First-principles data

According to PBEsol, BaRh$_2$B$_2$ in I4/mmm, #139 has a ΔE$_f$ of -0.50 eV/atom.

According to r2SCAN, BaIrZn$_4$ in Cmcm, #63 has a ΔE$_f$ of -0.27 eV/atom.

According to derived from G₀W₀@HSE06, tetragonal BaC2 in I4/mmm has a ΔE$_g$ (G₀W₀ − HSE06) of 1.40 eV.

According to r²SCAN+rVV10, Tl$_4$V$_2$O$_7$ in R$\bar{3}$m, #166 has a calculated direct band gap of 2.63 eV.

According to LDA, GaB$_2$N$_2$P in P3m1, #156 has a V/N of 9.5 Å³ per atom.

According to revPBE, antifluorite Mg$_2$Sn (remark: doubtful) has a density of states within about 0.2 eV of the Fermi energy of 0.077 states/eV per atom.

According to LDA, Mg$_3$TeSe$_2$ in Cmc2$_1$, #36 has an electron effective mass of 0.16 m_e.

At the r2SCAN level, Cs$_2$SrTa$_2$O$_7$ in R$\bar{3}$m, #166 shows a total magnetic moment per atom of 0.00 Bohr magnetons per atom.

At the HSE06 level, HoOBr in P4/nmm, #129 (remark: 4f levels left out) shows a calculated direct band gap of 5.59 eV.

At the r2SCAN level, VMnAs in Amm2 shows a ρ of 7.12 g cm⁻³, an energy relative to competing phases of 101 meV/atom, a cohesive energy of 3.98 eV/atom and a N(E$_F$) of 0.43 per eV per atom.

At the r2SCAN level, MnNiAs in P4/nmm, #129 shows a ΔE$_f$ of -0.41 eV/atom.

At the r²SCAN+rVV10 with independent particles and G0W0's gap, at 589 nm level, HgGaBSe$_4$ in I$\bar{4}$, #82 (gap: G0W0, wavelength: 589, thickness: 500) shows a n at 589 nm (for ħω < direct E$_g$) of 2.94 and a double refraction at 589 nm (if that is longer than the direct-gap wavelength) of 0.035.

At the r²SCAN+U level, GdRhWO$_6$ in P$\bar{3}$1c, #163 (remark: the magnetic order is undecided) shows a highest magnetic moment on any atom of 6.87 μ_B, a saturation magnetisation μ_0M_s of 0.71 T and a magnetic energy difference ΔE = E$_{other}$ − E$_{FM}$ (lowest-energy other order) of 0.0 meV per magnetic atom.

At the vdW-DF-cx level, phosphorus on the sulfur site in ordered MgS$_{0.5}$Se$_{0.5}$ in C2/m, #12 (-2.4% (11$\bar{2}$0) biaxial strain ({110} of the parent cubic lattice), 1 out of 9 replaced) shows a cell spin magnetic moment of 0.910 μ_B and a maximum local spin moment of 0.434 μ_B.

At the PET-MAD, anharmonic (SCPH), on a structure that the potential relaxed and DFT didn't level, GaSbO$_4$ in I4$_1$md, #109 (temperature: 300) shows a MLIP-based SCPH lowest static phonon frequency of the superlattice at 300 K of 70 1/cm, a lowest static phonon frequency among unit-cell-doubling modes at 300 K from SCPH using a machine-learning interatomic potential of 100 1/cm, a static SCPH frequency of the lowest zone-center optical mode (when polar) at 300 K using an MLIP of 126 1/cm, a SCPH anharmonicity score at 300 K computed with a machine-learned interatomic potential of 0.18, a vibrational free energy F$_{vib}$ at T = 300 K (SCPH, ML potential) of 53.2 meV/atom and a minimum T with no imaginary phonon modes (SCPH + MLIP) of 0.0 K.

At the PBE level, Pr$_{11}$Cr$_4$In$_9$ in Cmmm, #65 shows a V/N of 27.7 Å³ per atom.

At the r2SCAN level, ThPtBe in P2$_1$3, #198 shows a ρ of 12.15 g cm⁻³, an energy relative to competing phases of 149 meV/atom, a cohesive energy of 5.91 eV/atom and a N(E$_F$) of 0.27 per eV per atom.

In the lab, NiNb2O6 (Pbcn) shows a volume of 11.09 Å³/atom (diffraction). At the r2SCAN level, NiNb2O6 in P42/mnm shows a V/N of 11.3 Å³ per atom.

According to r2SCAN, Ba$_6$NiZnSn in Immm, #71 has a V/N of 41.8 Å³ per atom.

At the PBEsol level, AlCu in R$\bar{3}$m, #166 (remark: without LO-TO splitting) shows a highest Γ-point phonon frequency of 307 1/cm.

Experiment gives unstrained HfSiO4 (I41/amd) a volume of 10.73 Å³/atom (diffraction). At the r2SCAN level, HfSiO4 in P2 (-1.5% uniaxial strain along [010]) shows a V/N of 18.4 Å³ per atom.

At the PBEsol level, CdZn$_5$S$_6$ in R3m, #160 (+2% strain along [0001], no Poisson relaxation) shows a calculated lowest direct band-gap energy E$_{dir}$ of 1.432 eV.

According to r²SCAN+rVV10, Cu$_3$(TeO$_3$)$_2$Br$_2$ in C2/m, #12 has a ρ of 5.18 g cm⁻³, an energy relative to competing phases of 4 meV/atom and a cohesive energy of 3.75 eV/atom.

At the r²SCAN+rVV10 level, Sc$_2$(CN$_2$)$_3$ in C2/m, #12 shows a ρ of 2.38 g cm⁻³, an energy relative to competing phases of 7 meV/atom and a cohesive energy of 6.37 eV/atom.